monoclinic Po2 Rb1 Ti1 (C2/c, No. 15)
functional: r2SCAN+rVV10
volume per atom: 40.1 Å3/atom

rhombohedral In1 Lu13 Ni6 (R-3m, No. 166)
functional: r2SCAN meta-GGA
formation energy from the elements: -0.36 eV/atom

cubic Br6 Rb2 Ta1 (Fm-3m, No. 225)
functional: HSE06 hybrid DFT
computed VBM–CBM gap: 1.11 eV

K3AgAu2Cl9 (P-3m1)
functional: r2SCAN+rVV10
silver electric field gradient (V_zz): -0.38 ×10²¹ V/m²
EFG asymmetry parameter η at the Ag site: 0.00

tetragonal La1 O4 Rh1 Sr1 (I4mm, No. 107)
functional: r2SCAN meta-GGA
strontium electric field gradient (V_zz): -5.02 ×10²¹ V/m²
EFG asymmetry parameter η at the Sr site: 0.00
magnitude of the Sr quadrupole coupling constant: 37.0 MHz
Sr NQR frequency ν_NQR (highest line): 6.17 MHz
lanthanum electric field gradient (V_zz): -11.4 ×10²¹ V/m²
EFG asymmetry parameter η at the La site: 0.00

orthorhombic B2 C2 Sc1 (Pbam, No. 55)
functional: r2SCAN + spin-orbit coupling
remark: The undoped crystal's own electrons and holes change the coefficient by 10 μV/K or more up to 10²¹ per cm³ at 300 K, up to 10²¹ at 600 K and up to 10²¹ at 900 K, and the second set's often at heavier doping and lower temperature too. Those values, of which some even have their sign reversed, hang on the overlap, and on giving electrons and holes the same relaxation time. r2SCAN can close a real gap
intrinsic S at T = 300 K (DOS scattering model): 1 uV/K
intrinsic S at T = 600 K (DOS scattering model): 2 uV/K

orthorhombic Ba1 Fe2 O5 Y1 (Pmma, No. 51)
functional: HSE06 hybrid DFT
computed VBM–CBM gap: 1.95 eV

cubic Mg1 Mn4 Nb1 (F-43m, No. 216)
functional: r2SCAN meta-GGA
total magnetic moment per atom: 0.00 Bohr magnetons per atom

Ti2Fe2Ir2InGa (P-4m2)
functional: r2SCAN meta-GGA
position of the reflectivity dip: 530 nm
reflectivity at the dip: 46 %

rhombohedral Er1 Na1 S2 (R-3m, No. 166), hole transport
functional: HSE06 hybrid DFT
absolute Seebeck coefficient S(T = 900 K) at doping level N = 1e+18 cm⁻³: 754 uV/K
absolute Seebeck coefficient S(T = 900 K) at doping level N = 1e+19 cm⁻³: 556 uV/K
absolute Seebeck coefficient S(T = 900 K) at doping level N = 1e+20 cm⁻³: 360 uV/K
absolute Seebeck coefficient S(T = 900 K) at doping level N = 1e+21 cm⁻³: 177 uV/K

cubic Ag1 Fr2 I6 Tl1 (Fm-3m, No. 225)
functional: r2SCAN+rVV10
I NQR frequency ν_NQR (highest line): 278 MHz

SnWO4 (Pnna), (010) surface
functional: r2SCAN meta-GGA
remark: may be polar
surface energy σ: 1.81 J/m²

ScPtAuAl (F-43m)
functional: DFT (PBEsol)
bulk modulus B: 151 GPa

rhombohedral Ag3 Na3 Sb2 (R-3m, No. 166)
functional: r2SCAN+rVV10
electron DOS effective mass: 0.51 m_e
electron effective density of states (Nc) at 300 K: 9e+18 cm⁻³
ΔE to next CB: 0.79 eV
hole effective mass: 0.63 m_e
m*_DOS,h: 1.2 m_e
effective valence band density of states (300 K): 3.4e+19 cm⁻³

TaW2Mo (Pmmm)
functional: r2SCAN meta-GGA
density of states at the Fermi level with spin-orbit coupling: 0.38 per eV per atom

triclinic Co1 La2 O8 Ru1 (P-1, No. 2)
functional: r2SCAN+U
T_N: 19 K
T_MF: 38 K
θ_CW: -28 K
spin wave (SW) bandwidth W_SW: 29 meV
largest spin-wave velocity: 3.1 km s⁻¹
slowest magnon speed: 1.0 km s⁻¹

triclinic Fe3(SO4)2(OH)5·2H2O (P1, No. 1)
functional: HSE06 hybrid DFT
size of the largest magnetic moment inside any iron atomic sphere: 4.07 μB

trigonal F6 Np1 Rb1 Tl1 (P-31c, No. 163)
functional: r2SCAN+U
mean Rb Bader volume: 28.3 Å3
mean Tl Bader volume: 33.8 Å3
mean Np Bader volume: 17.1 Å3
mean F Bader volume: 18.3 Å3

monoclinic P4 V1 (C2/c, No. 15)
functional: TM
DOS within ~0.2 eV of E_F: 0.470 states/eV per atom

ThTe (Pm-3m), partner: MgO(001)
functional: r2SCAN+rVV10
r2SCAN+rVV10 work of adhesion to MgO(001): 0.63 J/m²

AgZnGa (P3m1)
functional: r2SCAN meta-GGA
G-modulus: 14.9 GPa
modulus of elasticity in tension: 42.4 GPa
Poisson's coefficient ν: 0.42
ρ_calc: 8.28 g/cm3
bulk modulus under hydrostatic loading: 84.6 GPa
universal anisotropy factor A_U: 6.7

orthorhombic Ba1 O4 Tb2 (Pnma, No. 62)
functional: r2SCAN meta-GGA
CBM effective mass: 0.66 m_e

monoclinic Al2 Ga1 Sb3 (Cc, No. 9), Sb on the Ga site, under the most favorable growth conditions for the defect
functional: r2SCAN+rVV10 with HSE06 band edges
remark: further charges may be stable
charge-state +2 formation energy (E_F at the VB maximum): 0.53 eV
charge-state +1 formation energy (E_F at the VB maximum): 0.96 eV
charge-state 0 formation energy (E_F at the VB maximum): 1.76 eV

Na6MgScAl3SnO12 (C2)
functional: r2SCAN meta-GGA
computed VBM–CBM gap: 4.63 eV

trigonal Bi1 Mg1 O6 Te1 (P-31c, No. 163)
functional: r2SCAN meta-GGA
magnitude of the Mg quadrupole coupling constant: 4.10 MHz
Mg NQR frequency ν_NQR (highest line): 1.23 MHz
tellurium electric field gradient (V_zz): 3.07 ×10²¹ V/m²
EFG asymmetry parameter η at the Te site: 0.00
oxygen electric field gradient (V_zz): 12.7 ×10²¹ V/m²
EFG asymmetry parameter η at the O site: 0.73

B1 PbS, under biaxial strain of +0.5% in the (110) plane
functional: PET-MAD-S 1.6 (machine-learned potential)
remark: without LO-TO splitting
ω_max(Γ): 75 cm-1
measured: unstrained PbS (Fm-3m): highest zone-centre phonon 65 cm⁻¹ (at 300 K)

monoclinic Au3 O6 Tl1 (C2/m, No. 12)
functional: r2SCAN+rVV10
volume per atom: 14.1 Å3/atom

orthorhombic Cu1 Ga6 (Cmcm, No. 63)
functional: r2SCAN meta-GGA
Cu 3d PDOS per atom integrated over occupied states: 9.7
E_F-referenced center of mass of the occupied Cu 3d partial DOS: -3.80 eV
Ga 4s PDOS per atom integrated over occupied states: 1.1
E_F-referenced center of mass of the occupied Ga 4s partial DOS: -5.88 eV
Ga 4p PDOS per atom integrated over occupied states: 2.0
E_F-referenced center of mass of the occupied Ga 4p partial DOS: -4.12 eV

tetragonal Ge6 La1 Ru4 (I-42m, No. 121), Mössbauer hyperfine parameters of 99Ru
functional: r2SCAN meta-GGA
chemical isomer shift of Ru relative to ruthenium metal: -0.36 mm/s
electric quadrupole interaction parameter eQV_zz for ruthenium: 0.40 mm/s
ruthenium electric field gradient (V_zz): 5.16 ×10²¹ V/m²
EFG asymmetry parameter η at the Ru site: 0.87

Y(TeO3)Cl (Pnma)
functional: r2SCAN meta-GGA
mean Y Bader volume: 12.8 Å3
mean Te Bader volume: 21.2 Å3
mean Cl Bader volume: 33.6 Å3
mean O Bader volume: 16.6 Å3

Sc5Ni4Zn (P4/mmm), (110) surface, 6.7 Å film
functional: r2SCAN meta-GGA
remark: doubtful
DOS within ~0.2 eV of E_F: 0.746 states/eV per atom

orthorhombic Ag1 Mo1 O5 Sc1 (P212121, No. 19)
functional: r2SCAN meta-GGA
formation energy from the elements: -2.27 eV/atom